β-cristobalite silicon(IV) oxide [I-42d, #122], (001) in-plane biaxial strain of +3% by BKS (force field) (remark: doubtful: it relaxed to a cell whose proportions differ from the given one's by over 8%) → volume 17.1 Å3/atom [expt.: unstrained SiO2 (P3221): volume 13.03 Å³/atom (diffraction)]
C5H10PN [Cm] by r²SCAN+D4 → calculated smallest valence-to-conduction band separation at the same k-point 4.30 eV
ThSn2O6 [P-31m, #162] by HSE → calculated Eg 5.01 eV
FrAlHBr3 [P212121, #19] by HSE06+D3 → calculated Eg 6.40 eV
Li3MgCd2P3 [Imm2, #44] by GGA-PBEsol → calculated smallest valence-to-conduction band separation at the same k-point 1.19 eV
La2Lu5Pd2Ag2 [I4/mmm, #139] by a learned potential, which relaxed it where DFT didn't → MLIP-optimized volume 24.39 Å3/atom, formation energy of the structure optimised solely with a machine-learnt potential -0.441 eV atom⁻¹, E_hull (ML potential only, no DFT relaxation) 28 meV atom⁻¹
LiMnNiSi [F-43m], double counting: fixed, kelvin: 600 by PBEsol+DMFT at 600 K with a fixed double counting → proportion of states on the magnetic ions at the poorer edge of the DMFT band gap, defined as 0 if the gap is absent or set by a broad band 0.0 %
copper dialuminide [P-3m1, #164], constrained to the NiAl2 lattice by GGA-PBEsol → product of resistivity and electron mean free path along the c direction 13.38 10⁻¹⁶ Ω m²
B2 cobalt monoaluminide [Pm-3m, #221], uniaxially strained by +2.25% along [110] by BLYP → volume 12.1 Å3/atom
Ba3Ir2Ga2 [C2/m, #12] by r²SCAN → calculated Eg 0.00 eV
CaYIr4 [F-43m, #216] by isotropic Eliashberg theory in PBEsol → superconducting transition temperature from isotropic Eliashberg theory 10.7 K
Ca5Pt2 [C2/c] by r²SCAN → ρ_calc 4.82 g/cm³, energy relative to the most stable decomposition products -5 meV atom⁻¹, cohesive energy (E_coh) 3.85 eV atom⁻¹, density of states at the Fermi energy 0.53 per eV per atom
Sr2ZrPbS6 [P-3m1, #164], under 4.5 GPa pressure by HSEsol → calculated Eg 0.00 eV
LaCu2 [P6/mmm, #191], constrained to the LaGa2 lattice by DFT-LDA → mean density of states in a window of roughly ±0.2 eV centred on EF 0.702 states/eV per atom, average vF 4.575 10⁵ m/s, Voigt–Reuss–Hill shear modulus 6.46 GPa, Hill Young's modulus EH 18.43 GPa, single-crystal elastic constant C11 66.38 GPa, single-crystal elastic constant C12 59.73 GPa
HoScB4 [Pmmm, #47] by phonons alone in r²SCAN, at 300 K → r2SCAN electron mean free path at 300 K 9.9 nm
K2(HTeO3)2·H2O [P21, #4] by r²SCAN+rVV10 → ρ_calc 3.55 g/cm³, energy relative to the most stable decomposition products 45 meV atom⁻¹, cohesive energy (E_coh) 3.71 eV atom⁻¹
LiAsTeS [C2] by r²SCAN+D4 → ρ_calc 4.20 g/cm³, energy relative to the most stable decomposition products 41 meV atom⁻¹
Li3Cu [Pm-3m, #221] by r²SCAN → mean density of states in a window of roughly ±0.4 eV centred on EF 0.346 states/eV per atom
antifluorite disodium telluride, uniaxially strained by -1% along [001] by DFT-LDA → total energy per atom referenced to zero strain 0.280 meV atom⁻¹, longitudinal stress in uniaxial tension (+) or compression (−) -0.293 GPa
BiPtBr [P213, #198] by r²SCAN+rVV10 → E_form -0.14 eV atom⁻¹
wurtzite boron monophosphide [P63mc, #186] by DFT-LDA (remark: without LO-TO splitting) → highest-frequency Γ mode without LO–TO splitting 814 1/cm [expt.: BP (zinc blende, F-43m): highest zone-centre phonon 794 cm⁻¹ (300 K, Raman scattering)]
PbSn3Se2S2 [Pm, #6] by rev-vdW-DF2 → E_form -0.51 eV atom⁻¹
lead tetrafluoroberyllate [I41/a, #88], temperature: 300 by r²SCAN → lattice thermal conductivity along the most conductive direction at 300 K (BTE, r2SCAN) 1.47 W m⁻¹ K⁻¹, κ_lat along the lowest-conductivity axis (T = 300 K, BTE, r²SCAN) 1.09 W m⁻¹ K⁻¹, r2SCAN Boltzmann-transport lattice thermal conductivity anisotropy (highest/lowest direction) at 300 K 1.35, r2SCAN-BTE orientationally averaged lattice thermal conductivity at 300 K in the isotopically pure limit 1.35 W m⁻¹ K⁻¹, average phonon linewidth-to-frequency ratio at 300 K from the Boltzmann transport equation with r2SCAN 6.4 %, r2SCAN BTE coherent share of κ_lat at 300 K 29 %
Ru3OsSi4 [R-3m, #166] by r²SCAN → net magnetic moment μ 0.00 Bohr magnetons per atom
Al3BN4 [P-43m, #215] by GGA-PBEsol → mean κ_lat (T = 300 K) 105.4 W m⁻¹ K⁻¹, Tr(κL)/3 at 300 K with zero isotopic mass variance 106.4 W m⁻¹ K⁻¹
CaCu5-type YCo5, transition: Curie by PBE force theorem, Monte Carlo → magnetic ordering temperature TC (force theorem) 1028 K [expt.: Curie temperature 977 K]
YBeO2F [C2221, #20] by r²SCAN → calculated Eg 4.28 eV
AuCu3-type YSn3 by r²SCAN → isotropic Poisson ratio (VRH) 0.361, longitudinal sound velocity vl (polycrystalline) 3.519 km/s, transverse elastic wave velocity in the polycrystal 1.641 km/s, θD from the mean sound velocity 185.9 K [expt.: Debye temperature 210 K (calorimetric)]
NiCoSi2 [P4/mmm, #123], constrained to the RuCoSi2 lattice by DFT-LDA → minimum optical phonon frequency ω_min at the Γ point (imaginary modes negative) 79.45 1/cm
KMnO2 [C2/m, #12] by r²SCAN+U+rVV10 → largest local moment 3.33 μ_B, magnetization 0.00 T, energy of the lowest non-ferromagnetic order relative to the ferromagnetic state -48.1 meV per magnetic atom
RaPtO3 [P63mc, #186], species: CO2 by r²SCAN → energy release (−ΔE) on reactive uptake of CO2 1.56 eV per molecule, CO2 uptake by weight in the first reaction step 9.4 %
CoNiPt3Cu [P-6, #174] by r²SCAN → ρ_calc 15.59 g/cm³, energy relative to the most stable decomposition products 108 meV atom⁻¹, cohesive energy (E_coh) 5.10 eV atom⁻¹, density of states at the Fermi energy 0.77 per eV per atom